When PdRuTi4 in P4/mmm is calculated with PBEsol+DMFT, the electronic heat capacity coefficient is 12.330 mJ/(mol K²). We ran r²SCAN on Ag3AsF12 in P-1 and found that its Cv (T = 50 K) is 98 J/(mol K), its Cv (T = 100 K) is 182 J/(mol K), its Cv (T = 200 K) is 283 J/(mol K), its Cv (T = 298 K) is 331 J/(mol K), its Cv (T = 600 K) is 379 J/(mol K) and its Cv (T = 1000 K) is 392 J/(mol K). When AgAu2Zn6 in C2/m is calculated with r²SCAN, the convex hull distance ΔE_hull is 51 meV atom⁻¹, the cohesive energy is 2.17 eV atom⁻¹, the DOS at the Fermi level is 0.22 per eV per atom, the bare Sommerfeld coefficient is 4.77 mJ/(mol K²), the density ρ is 10.87 g/cc and the E_form (SOC) is -0.119 eV atom⁻¹. When CDy2Fe2Si2 in C2/m is calculated with r²SCAN, the 50 K vibrational entropy is 13.3 J/(mol K), the 100 K vibrational entropy is 49.7 J/(mol K), the 200 K vibrational entropy is 121.8 J/(mol K), the 298 K vibrational entropy is 177.1 J/(mol K), the 600 K vibrational entropy is 288.4 J/(mol K) and the 1000 K vibrational entropy is 375.2 J/(mol K). When Y3Cu4Si4 in Immm is calculated with r²SCAN, the Cv (T = 50 K) is 60 J/(mol K), the Cv (T = 100 K) is 152 J/(mol K), the Cv (T = 200 K) is 229 J/(mol K), the Cv (T = 298 K) is 252 J/(mol K), the Cv (T = 600 K) is 268 J/(mol K) and the Cv (T = 1000 K) is 272 J/(mol K). When ordered MgSe0.75S0.25 in Pm-3m is calculated with r²SCAN, the Cv (T = 50 K) is 11.8 J/(mol K), the Cv (T = 100 K) is 30.0 J/(mol K), the Cv (T = 200 K) is 43.0 J/(mol K), the Cv (T = 298 K) is 46.6 J/(mol K), the Cv (T = 600 K) is 49.0 J/(mol K) and the Cv (T = 1000 K) is 49.6 J/(mol K). We ran r²SCAN on Al2PdPt3Y2 in P3m1 and found that its convex hull distance ΔE_hull is 15 meV atom⁻¹, its cohesive energy is 5.77 eV atom⁻¹, its DOS at the Fermi level is 0.49 per eV per atom, its bare Sommerfeld coefficient is 9.28 mJ/(mol K²), its density ρ is 10.27 g/cc and its E_form (SOC) is -1.180 eV atom⁻¹. We ran PBEsol+DMFT on NiAs-type niobium monosulfide (NbS) (under uniaxial strain of +3% in the [1-100] direction) and found that its electronic heat capacity coefficient is 3.736 mJ/(mol K²). We ran r²SCAN on Ti5VGa2 in P-4m2 and found that its convex hull distance ΔE_hull is 33 meV atom⁻¹, its cohesive energy is 4.54 eV atom⁻¹, its DOS at the Fermi level is 1.00 per eV per atom, its bare Sommerfeld coefficient is 18.88 mJ/(mol K²) and its density ρ is 5.61 g/cc. We ran r²SCAN on doubly substituted Ag9In4 (Ag → Cu at 14 of 36 Ag sites, In → Ga at 3 of 16 In sites) and found that its volumetric change from elements to compound is -7.76 %, its ΔHf is -0.0379 eV/atom and its E(compound) − E(competing phases) is 0.026 eV/atom. We ran r²SCAN on Ba2Mn2NP2 in C2/m and found that its convex hull distance ΔE_hull is 0.0 meV atom⁻¹, its cohesive energy is 4.18 eV atom⁻¹, its DOS at the Fermi level is 0.28 per eV per atom, its bare Sommerfeld coefficient is 4.62 mJ/(mol K²) and its density ρ is 5.12 g/cc. We ran r²SCAN on Cr5CuSe8 in F-43m and found that its convex hull distance ΔE_hull is 17 meV atom⁻¹, its cohesive energy is 3.72 eV atom⁻¹, its DOS at the Fermi level is 0.25 per eV per atom, its bare Sommerfeld coefficient is 8.3 mJ/(mol K²) and its density ρ is 5.50 g/cc. We ran PBEsol+DMFT on C3Cr4NTi4 in I4mm and found that its electronic heat capacity coefficient is 16.25 mJ/(mol K²). When Y3Co7Ir2 in R-3m is calculated with PBEsol+DMFT, the electronic heat capacity coefficient is 89.74 mJ/(mol K²). We ran PET-OMAD-S (machine-learned potential) on thortveitite-type scandium disilicate (Sc2Si2O7) and found that its αV/3 (300 K) is 1.777 ppm/°C, its Grüneisen parameter at room temperature is 0.351, its constant-pressure heat capacity at room temperature is 186.2 J/(mol K) and its S(298.15 K) is 167.4 J/(mol K). Experiment gives it a linear thermal expansion coefficient of 5.4 10⁻⁶/K (polycrystal, 295 to 1523 K, dilatometry up to 1250 °C). We ran r²SCAN on Al3CaPt in Pnma and found that its convex hull distance ΔE_hull is 68 meV atom⁻¹, its cohesive energy is 4.47 eV atom⁻¹, its DOS at the Fermi level is 0.28 per eV per atom, its bare Sommerfeld coefficient is 3.30 mJ/(mol K²), its density ρ is 5.43 g/cc and its E_form (SOC) is -0.761 eV atom⁻¹. We ran r²SCAN on LaCoZn2Ga in P4/mmm and found that its convex hull distance ΔE_hull is 131 meV atom⁻¹, its cohesive energy is 3.19 eV atom⁻¹, its DOS at the Fermi level is 0.32 per eV per atom, its bare Sommerfeld coefficient is 3.80 mJ/(mol K²) and its density ρ is 6.90 g/cc. When Co2NbY2 in Immm is calculated with r²SCAN, the convex hull distance ΔE_hull is 64 meV atom⁻¹, the cohesive energy is 4.86 eV atom⁻¹, the DOS at the Fermi level is 0.75 per eV per atom, the bare Sommerfeld coefficient is 8.80 mJ/(mol K²) and the density ρ is 6.63 g/cc. We ran PBEsol+DMFT on TiCo2Pt in Cmmm and found that its electronic heat capacity coefficient is 15.528 mJ/(mol K²). When Ag4Sr3Zn4 in Immm is calculated with r²SCAN, the convex hull distance ΔE_hull is 34 meV atom⁻¹, the cohesive energy is 2.31 eV atom⁻¹, the DOS at the Fermi level is 0.50 per eV per atom, the bare Sommerfeld coefficient is 13.0 mJ/(mol K²) and the density ρ is 6.00 g/cc. When VTaSi in P4/nmm (on the lattice of HfTaSi) is calculated with PBEsol+DMFT, the electronic heat capacity coefficient is 14.733 mJ/(mol K²). When BaSiSr in Pnma is calculated with PBEsol, the softest optical mode frequency at q = 0 (negative if unstable) is 44.24 cm⁻¹, the αV/3 (300 K) is 16.07 ppm/°C, the Grüneisen parameter at room temperature is 1.215, the constant-pressure heat capacity at room temperature is 73.86 J/(mol K) and the S(298.15 K) is 131.85 J/(mol K). When CoErGe in Pnma is calculated with PBEsol+DMFT at 600 K with a fixed double counting (remark: 4f levels left out), the magnetic-ion character at the poorer band edge in DMFT, set to 0 if gapless or if a wide band determines the gap is 0.00 % and the electronic heat capacity coefficient by DMFT is 6.3 mJ/(mol K²). When BaSe in Pm-3m is calculated with r²SCAN+rVV10, the Cv (T = 50 K) is 29.2 J/(mol K), the Cv (T = 100 K) is 42.8 J/(mol K), the Cv (T = 200 K) is 48.0 J/(mol K), the Cv (T = 298 K) is 49.0 J/(mol K), the Cv (T = 600 K) is 49.6 J/(mol K) and the Cv (T = 1000 K) is 49.8 J/(mol K).